DFT results

According to DFT (r2SCAN), tetragonal Sr3Sc2O5Se [P4/mmm] has a cell volume per atom of 16.6 Å3/atom. According to DFT (PBE), rocksalt lithium bromide [Fm-3m] has a cell volume per atom of 20.9 Å3/atom. Experiment gives it a volume of 20.81 Å³/atom (diffraction). According to DFT (r2SCAN), rhombohedral sodium trifluorostannate (NaSnF3) [R3c] has a cell volume per atom of 17.5 Å3/atom. At the r²SCAN+rVV10 level, monoclinic trisulfur dichloride (S3Cl2) [C2/c] shows a cell volume per atom of 26.1 Å3/atom. According to DFT (PBE), cubic Rh2AlSi [Fm-3m] has a cell volume per atom of 13.3 Å3/atom. At the DFT (PBEsol) level, NaTlO2 [R-3m] (-1% biaxial strain in the (0001) plane) shows a cell volume per atom of 13.3 Å3/atom. At the DFT (r2SCAN) level, tetragonal lanthanum aluminate (LaAlO3) [I4/mcm] shows a cell volume per atom of 10.9 Å3/atom. Measurements on LaAlO3 (Pm-3m) find a volume of 11.11 Å³/atom (diffraction). According to DFT (r2SCAN), β-tin (+2% biaxial strain in the (001) plane) has a cell volume per atom of 28.3 Å3/atom. Measurements on unstrained Sn (I41/amd) find a volume of 27.05 Å³/atom (diffraction). At the DFT (r2SCAN) level, tetragonal KMnSb [P4/nmm] shows a cell volume per atom of 29.6 Å3/atom. As measured, KMnSb (P4/nmm) has a volume of 29.00 Å³/atom (diffraction). According to DFT (PBE), W9P [Pmm2] has a cell volume per atom of 15.8 Å3/atom. At the DFT (PBE) level, half-Heusler TmPdSb shows a cell volume per atom of 23.4 Å3/atom. According to DFT (r2SCAN), trigonal Zr2NCl2 [P-3m1] has a cell volume per atom of 18.6 Å3/atom.